Computed values

r²SCAN predicts that CaNd8S9F8 (Amm2, no. 38) has a mass density of 5.55 g/cm³ and a formation energy with respect to competing phases of 44 meV per atom.

r2SCAN+rVV10, from the optical spectrum gives Na2SnBi (P4/mmm, no. 123) a Drude plasma frequency of 7.57 eV.

VASP (PBEsol) predicts that CuScO2:Mg (N_Mg = 10^16 cm⁻³, T_growth = 1100 °C, anion share = 1, Cu share = 0.5) has an acceptor ionization energy of 0.256 eV.

Experimentally, CdGa2Te4 (I-4) has a refractive index of 3 (spectroscopic ellipsometry). r2SCAN, of the electrons alone, at long wavelengths gives defect chalcopyrite CdGa2Te4 (I-4) a birefringence δ of 0.028 and a real part of the refractive index of 2.950.

When SnSe (α, Pnma) is measured, the shear modulus is 16 GPa, the Young's modulus is 39 GPa and the Poisson's ratio is 0.22. LDA gives rock-salt SnSe (Fm-3m, no. 225) a G_Hill of 32.19 GPa, a modulus of elasticity (Hill average) of 81.92 GPa, an elastic stiffness c11 of 156.4 GPa, an elastic stiffness c12 of 11.84 GPa, an elastic stiffness c44 of 17.42 GPa and a νH of 0.273.

r²SCAN gives Li5CuN2 (P6/mmm, no. 191) a formation energy of -0.42 eV atom⁻¹.

PBEsol predicts that NbVN2 (P-6m2, no. 187) has an e-ph resistivity at 300 K (I ∥ ab) of 19.70 micro-ohm cm, a 300 K lattice-scattering resistivity along c of 19.47 micro-ohm cm, an EPC constant λ of 0.210 and a conduction-electron mean free path at 300 K of 10.72 nm.

LDA predicts that SrZrO3 (Pnma) (-2% uniaxial strain along [010]) (remark: doubtful) has an orientationally averaged effective hole mass (harmonic average) of 3.673 m₀.

r²SCAN predicts that pyrite-type PdSe2 has a shear modulus of 14 GPa and a Young's modulus E of 39 GPa.

r²SCAN predicts that Cs2Na(BF4)F2 (Pc, no. 7) has a shear modulus of 14.2 GPa and a Young's modulus E of 36 GPa.

r2SCAN+rVV10 gives NaLiZn2P2 (P-3m1) a mass density of 3.49 g/cm³ and an E_coh of 2.74 eV atom⁻¹.

r²SCAN gives PtSbSe (P213) a formation energy of -0.47 eV atom⁻¹.

r2SCAN+rVV10 predicts that GdBiSe3 (R3m, no. 160) has a mean atomic volume of 28.9 Å^3/atom.

r2SCAN+rVV10 gives RbBiF6 (R-3, no. 148) a net magnetization of 0.00 μB per atom.

PBE gives LaMgSnH (P-6m2, no. 187) a net magnetization of 0.00 μB per atom.

HSEsol gives CsLiZnTe2 (I-4m2, no. 119) a calculated minimum direct band gap of 2.43 eV, a mass density of 5.04 g/cm³ and a formation energy with respect to competing phases of -34 meV per atom.

r²SCAN predicts that Li4CdB4 (P-3m1, no. 164) has a mass density of 2.71 g/cm³, a formation energy with respect to competing phases of 57 meV per atom, an E_coh of 3.76 eV atom⁻¹ and a DOS at the Fermi level of 0.15 per eV per atom.

HSE06 gives Ca2PdI2 (P-3m1) a calculated minimum direct band gap of 1.18 eV.

r²SCAN gives MoNiP8 (P-31c, no. 163) a Q_LSP (−ε′/ε″) at 633 nm of 0.00, a reflectance at 633 nm of 52 %, a visible light transmission (VLT) at 10 nm film thickness of 21 %, a variation of reflectance R with polarisation at 633 nm of 1 points, an avg. imaginary dielectric constant from band-to-band transitions (800–2500 nm) of 28.1 and a volume-normalized absorption cross-section of a small spherical particle in water, averaged over λ = 700–1350 nm of 3.3 μm² per μm³.

PBE0@PBE gives a freestanding sheet of ordered In0.5Ga0.5S a calculated electronic band gap of 3.44 eV.

r²SCAN gives RbSeO2F (Pc, no. 7) a mean atomic volume of 18.4 Å^3/atom.

r²SCAN gives CaZnNF (R-3m, no. 166) a formation energy of -1.88 eV atom⁻¹.

r2SCAN+U predicts that Gd2Mg2W3O14 (C2, no. 5) has a mean atomic volume of 12.3 Å^3/atom.

r2SCAN, at 0 K, by one route gives Pb2DyNbO6 (R3, no. 146) a spontaneous polarization of 67.5 μC/cm².